Computed values

ZrPtSn (F-43m), (100) surface, ending in half a plane of Pt over ZrSn by r²SCAN -> workfunction 3.94 eV
TlRa₂BiO₆ (I4/m, tetragonal) by r²SCAN -> principal component of the electric field gradient at the thallium site 9.76 ×10²¹ V/m², asymmetry parameter η of the Tl EFG tensor 0.01, principal component of the electric field gradient at the radium site -7.76 ×10²¹ V/m², asymmetry parameter η of the Ra EFG tensor 0.00, principal component of the electric field gradient at the bismuth site -6.14 ×10²¹ V/m², asymmetry parameter η of the Bi EFG tensor 0.00
Zr₃Ru₄Al (Pmmm, orthorhombic) by r²SCAN -> mean atomic volume 16.4 Å³/atom
film of BaWO₄(001) on SiSe₂(110) by r²SCAN+rVV10 -> interfacial work of separation 0.27 J m⁻², minimum interfacial distance 3.24 Å, dipole potential step across the interface 0.43 eV
HfNbTa₂Ge₂ (Cmcm, orthorhombic), P = 10 GPa by BEEF-vdW -> mean atomic volume 17.1 Å³/atom
Cr₂RuPt₉ (P4/mmm, tetragonal) by r²SCAN -> density of states at the Fermi energy 1.23 per eV per atom
CsNpF₆ (R3̄, rhombohedral) by r²SCAN -> E_form -3.56 eV/atom
NpS₂ (P4/nmm, tetragonal) by PBEsol+SOC -> magnetization M 1.04 Bohr magnetons per atom
Na3SnSi3O9F (C2/m) by r²SCAN -> second-order elastic constant C11 127 GPa, second-order elastic constant C12 30.3 GPa, second-order elastic constant C13 52.8 GPa, second-order elastic constant C22 117 GPa, second-order elastic constant C23 46.1 GPa, second-order elastic constant C33 166 GPa
CdHgZn₅Se₇ (R3m, rhombohedral) by CAM-B3LYP -> calculated minimum direct energy gap 3.659 eV
Cr₂AlC MAX phase by HSE06+D3 -> bulk modulus B 124 GPa; vs experiment: bulk modulus = 165 GPa (MAX phase)
Co (P6/mmm) by LDA -> calculated VBM–CBM gap 0.00 eV; vs experiment: Co (P63/mmc): band gap = 0 eV (a metal, no gap)